First-principles data

When Nb9Rb4O16 in Cm is calculated with r2SCAN, the bulk modulus B_0 is 121 GPa.
When C20H11Cl2F3N4 in P-1 is calculated with r2SCAN+rVV10, the energy above the convex hull is 364 meV/atom, the cohesive energy is 5.22 eV atom⁻¹ and the D_calc is 1.55 g/cm3.
When the Ge0.125Si0.875/Si0.71875Ge0.15625Sn0.125 interface, strained to Si0.21875Ge0.78125 (110) is calculated with HSE06 with spin–orbit coupling, the CBO (Si0.71875Ge0.15625Sn0.125 relative to Ge0.125Si0.875) is 0.0902 eV, the VBO (Ge0.125Si0.875 relative to Si0.71875Ge0.15625Sn0.125) is -0.168 eV, the calculated E_g(Ge0.125Si0.875) is 0.893 eV and the calculated E_g(Si0.71875Ge0.15625Sn0.125) is 0.815 eV.
We ran HSE06 on Na3AsS4 (sodium tetrathioarsenate) in Pmn2_1 (using the Ag3AsS4 cell parameters) and found that its calculated minimum direct band gap is 3.029 eV.
When ZnPt6Ni5 in Immm is calculated with r2SCAN, the avg. Bader vol. (Ni) is 9.9 Å³, the avg. Bader vol. (Pt) is 16.7 Å³ and the avg. Bader vol. (Zn) is 9.8 Å³.
When TeF4 (tellurium(IV) fluoride) in P2_12_12_1 is calculated with r2SCAN and r2SCAN+rVV10, the n (E ∥ a) is 1.580, the refractive index for light polarized along the b axis is 1.706 and the index of refraction for c-polarized light is 1.642.
We ran r2SCAN on Zr2Hg3Cs2S8 in P-1 and found that its lowest q = 0 optical phonon frequency ν_opt (minus sign if imaginary) is 13.85 1/cm.
When Ca2FeMoO6 (P21/c) is measured, the ordered moment is 4 μB (for Fe, neutron diffraction). When Ca2FeMoO6 in P4/mmm is calculated with r2SCAN (remark: doubtful), the density of states within about 0.2 eV of the Fermi energy is 0.200 states/eV per atom, the spin polarization near E_F is -51.04 % and the maximum spin magnetic moment on a single atom is 3.962 Bohr magnetons.
We ran r2SCAN on GaNiLa2Se5 in Cmc2_1 and found that its slope of E_g versus pressure is 1.4 meV/GPa, its calculated V(dE_g/dV) is -0.07 eV, its logarithmic derivative of the magnetic moment with respect to volume is 0.52 and its bulk modulus is 49.4 GPa.
When antimonselite (antimony(III) selenide) (under biaxial strain of -3% in the (010) plane) is calculated with HSE06+D3, the lowest q = 0 optical phonon frequency ν_opt (minus sign if imaginary) is 18.42 1/cm.
We ran r2SCAN+U and HSE06 on MnHfS3O12 in R3c and found that its static ε_r is 7.0.
When L21 ZnNi2Ge is calculated with G₀W₀@r2SCAN, the inelastic lifetime τ of 2 eV electrons in the G0W0 approximation is 10.0 fs, the inelastic mean free path (IMFP) of 2 eV electrons from G₀W₀ is 6.4 nm, the inelastic mean free path (IMFP) of 5 eV electrons from G₀W₀ is 2.8 nm, the G0W0 quasiparticle lifetime of holes 2 eV below the Fermi level is 3.6 fs and the hot-hole inelastic mean free path λ_h at 2 eV from one-shot GW is 0.5 nm.
When the (10-1) surface of Sr2GeO4 (strontium orthogermanate) in P2_1/c is calculated with r2SCAN (remark: with the H2O split), the ΔE_ads(H2O) at a metal/metalloid cation site is -1.34 eV and the CO adsorption energy minus H2O adsorption energy on a metal/metalloid cation is 1.07 eV.
When W3Ta2 in P4/mmm is calculated with r2SCAN, the unscreened free-carrier plasma energy ħω_p is 7.17 eV, the unscreened plasma energy (minimum over polarisation directions) is 6.55 eV, the Q_LSP (−ε′/ε″) at 633 nm is 0.19, the solar absorptance of an opaque sample is 36 %, the daylight transmission at 10 nm thickness is 24 % and the width of the photon-energy range with hyperbolic dispersion is 0.00 eV.
When Ti4PtNiAl6 in Imm2 (+1% biaxial strain in the (001) plane) is calculated with HSE06, the calculated energy band gap is 0.00 eV.
When Pt2Gd5Sb in I4/mcm is calculated with r2SCAN, the highest magnetic moment on any atom is 7.27 Bohr magnetons, the magnetic polarization J is 2.12 T, the magnitude of the spin polarisation of the Fermi-level density of states is 31 % and the FM stabilisation energy against the most favourable competing order is 8 meV per magnetic atom.
When Mo2WTa3 in P4/mmm is calculated with EAM (force field), the lowest q = 0 optical phonon frequency ν_opt (minus sign if imaginary) is 79.91 1/cm.
We ran r2SCAN on SnPt2TiCa in I-4m2 (using the CaTiPt2Al cell parameters) and found that its lowest q = 0 optical phonon frequency ν_opt (minus sign if imaginary) is 83.94 1/cm.
We ran HSE06 on a complex of B substituting for Si and Sc substituting for Si in 4H-carborundum and found that its net spin moment at charge 0 is 0 Bohr magnetons, its net spin moment at charge -1 is 1 Bohr magnetons and its net spin moment at charge -2 is 0 Bohr magnetons.
When Ga3BP4 in Amm2 is calculated with PET-OMat-S (machine-learned potential) (remark: without LO-TO splitting), the highest phonon wavenumber at q = 0 (without LO–TO splitting) is 607 1/cm.
We ran r2SCAN+rVV10 on Bi2CaS4 in Pnma and found that its F_vib(50 K) is 29 meV/atom, its F_vib(100 K) is 24 meV/atom, its F_vib(200 K) is 2 meV/atom, its F_vib(298 K) is -30 meV/atom, its F_vib(600 K) is -172 meV/atom and its F_vib(1000 K) is -420 meV/atom.
We ran r2SCAN+rVV10 on Nd2O4 in C2/m and found that its cell volume per atom is 14.4 Å^3/atom.
When Pnma GeSe(100) on top of Pnma PbCl2(001) is calculated with r2SCAN+rVV10, the ideal work of separation (W_sep) is 0.315 J/m², the minimum distance across the interface d_min is 3.40 Å and the interfacial dipole is -0.0308 eV.
We ran BEEF-vdW, on RPBE's structures on the Ti3Ge2(110) surface in P4/mbm (slab: large) and found that its H adsorption energy (BEEF-vdW) is -1.11 eV.